DFT results

With r2SCAN, we obtain for EuGa2 [Imma] a bulk modulus K of 55 GPa.
With HSE06 + SOC, we obtain for p-type carriers in IrLaGe3 [I4mm] a thermoelectric power at 600 K and a carrier density of 1e+18 cm⁻³ of 2 uV/K, a thermoelectric power at 600 K and a carrier density of 1e+19 cm⁻³ of 2 uV/K, a thermoelectric power at 600 K and a carrier density of 1e+20 cm⁻³ of 2 uV/K and a thermoelectric power at 600 K and a carrier density of 1e+21 cm⁻³ of 3 uV/K.
With r2SCAN, we obtain for Ga2Cu2PdLa [Cmmm] a partial DOS of La 5d states at E_F per eV and La atom of 1.17, a partial DOS of La 4f states at E_F per eV and La atom of 0.080, a partial DOS of Pd 4d states at E_F per eV and Pd atom of 0.27, a partial DOS of Cu 3d states at E_F per eV and Cu atom of 0.13, a partial DOS of Ga 4s states at E_F per eV and Ga atom of 0.059 and a partial DOS of Ga 4p states at E_F per eV and Ga atom of 0.38.
Calculations on CdK6F8 [Fm-3m] with r2SCAN yield an E_hull of 3 meV atom⁻¹, a cohesive energy of the solid of 3.73 eV atom⁻¹ and a mass density of 2.82 g/cm3.
Calculations on PtNiP [Pmn21] with r2SCAN yield a ⟨V_Bader⟩(Ni) of 10.5 Å^3, a ⟨V_Bader⟩(Pt) of 17.4 Å^3 and a ⟨V_Bader⟩(P) of 12.6 Å^3.
Calculations on Re4Hf9B [P63/mmc] with r2SCAN yield an average volume per atom of 19 Å³/atom.
With r2SCAN, we obtain for Cr5Se8 [C2/m] a 3d orbital population per Cr atom (occupied states) of 4.8, a centre of gravity of the occupied Cr 3d states with respect to the Fermi energy of -2.09 eV, a 4p orbital population per Se atom (occupied states) of 4.5 and a centre of gravity of the occupied Se 4p states with respect to the Fermi energy of -2.79 eV.
Calculations on Mg6Sc2Y(11-20) surface [P6/mmm] (top layer Mg (out of 3 Mg), then 2 Mg (out of 3 Mg) and YSc2) with r2SCAN yield a work function Φ of 3.5 eV.
With r2SCAN, we obtain for BaGaGe [P63/mmc] a 5p orbital population per Ba atom (occupied states) of 6.0, a centre of gravity of the occupied Ba 5p states with respect to the Fermi energy of -13.83 eV, a 4s orbital population per Ga atom (occupied states) of 1.2, a centre of gravity of the occupied Ga 4s states with respect to the Fermi energy of -6.80 eV, a 4p orbital population per Ga atom (occupied states) of 2.5 and a centre of gravity of the occupied Ga 4p states with respect to the Fermi energy of -3.04 eV.
Calculations on Al2InP2Sb [I-4m2] (at p = 2 GPa) with BEEF-vdW yield a calculated energy gap of 1.0 eV.
With r2SCAN+rVV10, we obtain for face-centered cubic Pt (111) on a cubic Fe (110) substrate a work of interfacial separation of 5.27 J/m², a closest atomic contact across the interface of 2.37 angstrom and a contact potential difference Φ(film) − Φ(substrate) of 0.781 eV.
With r2SCAN+rVV10, we obtain for the Pd (111)–ZrSe2 monolayer interface an ideal work of separation (unrelaxed) of 1.323 J/m², a height of the monolayer above the substrate surface of 2.25 angstrom, a contact work function of 5.298 eV and a sheet-induced vacuum level shift of -0.086 eV.
Calculations on PtCo2 [Immm] with r2SCAN yield a free-carrier plasma frequency of 6.55 eV, a Fermi-surface rms average of v_F of 4.55 ×10⁵ m/s, a ρ·λ of 6.88 ×10⁻¹⁶ Ω m², a smallest intraband plasma frequency of 6.13 eV, a largest principal value of ω_p of 7.00 eV and a product of resistivity and electron mean free path along the most favourable axis of 5.70 ×10⁻¹⁶ Ω m².
With r2SCAN+U, we obtain for Sr2MnWO6 [P21/c] an average volume per atom of 13 Å³/atom. Experimentally, Sr2MnWO6 (P21/c) has a volume of 12.92 Å³/atom (diffraction).
With r2SCAN + SOC, we obtain for Pd5RhFe2 [Pbam] a total spin magnetisation (μ₀M_spin) of 0.99 T.
With r2SCAN, we obtain for M'-LuTaO4 [P2/c] a bulk modulus K of 134 GPa.
With LDA, we obtain for β-Cu2HgI4 [I-42m] a lowest optical phonon frequency at Γ (imaginary shown as negative) of 40.54 1/cm.
Calculations on RuSm3O7 [Amm2] (300 K) with r2SCAN yield a median mean free path (MFP) of heat-conducting phonons of 22 nm, a median group velocity of heat-carrying phonons of 2.8 km s⁻¹ and a median phonon lifetime (heat-carrying modes) of 7.5 ps.
Calculations on Hf2ZrCoCu2Al3 [Amm2] with r2SCAN yield a CIELAB lightness L* of 76, a colour parameter a* of 1, a CIELAB b* (+ yellow, − blue) of 1 and a C*_ab of 1.
Calculations on MnSrNaBr5 [C2/c] with r2SCAN+U+rVV10 yield an effective mass of electrons at an angle of 10° to the crystallographic c axis of 0.45 m_0 and an effective mass of electrons in the plane perpendicular to that direction of 0.40 m_0.
With r2SCAN, we obtain for Al9Pd3La2 [C2/c] an average volume per atom of 18 Å³/atom.
Calculations on Al2Mg2Se4S [P-3m1] with HSE06 yield a calculated electronic band gap of a single layer of 2.54 eV.
With r2SCAN+D3(BJ), we obtain for C10H8As3O6Ta [C2] a mass density of 2.793 g/cm3, a mean nearest-neighbor separation of 1.298 angstrom, a unit cell dimension b of 14.65 angstrom, a c of 6.529 angstrom, a lattice parameter β (conventional cell) of 128.9 degrees and an average distance from the Ta site to its 2 nearest neighbors of 1.770 angstrom.
With r2SCAN, we obtain for PaPbF7 [P21/m] an electron DOS mass m_de of 22 m_0, an effective DOS N_c (T = 300 K) of 2.6e+21 per cm³, an energy difference between the first and second conduction bands of 0.00 eV, an effective mass of a hole (m*_h) of 1.2 m_0, a valence band DOS mass of 1.3 m_0 and an effective DOS N_v (T = 300 K) of 3.6e+19 per cm³.
With r2SCAN+rVV10 and r2SCAN, we obtain for TaCu3Te2Se2 [Cmm2] an elastic constant C44 of 23.6 GPa, an elastic constant C55 of 22.0 GPa and an elastic constant C66 of 27.6 GPa.
Calculations on Sn3P2O8 [P21/c] with r2SCAN yield an average volume per atom of 17 Å³/atom. In the lab, it shows a volume of 16.85 Å³/atom (diffraction).
With PBEsol, we obtain for TaGaO4 [I41/a] a bulk modulus K of 249 GPa.
With r2SCAN+rVV10, we obtain for CsSeCN [Pnma] a conduction-band effective mass of 0.97 m_0.
With r2SCAN+rVV10, we obtain for monolayer WS2 on RuO2(110) an ideal work of separation (unrelaxed) of 0.429 J/m², a height of the monolayer above the substrate surface of 2.375 angstrom, a contact work function of 5.510 eV and a sheet-induced vacuum level shift of -0.186 eV.
Calculations on Ag3Ba4Ge20 [Pm-3n] with BLYP yield an average volume per atom of 27 Å³/atom. Measurements on it find a volume of 23.59 Å³/atom (diffraction).
With PBEsol+DMFT, we obtain for Al2Ta3Ti3C4 [P-3m1] a calculated energy gap of 0.0 eV.
Calculations on ZnAu11Sr [C2/m] with r2SCAN yield an average volume per atom of 19 Å³/atom.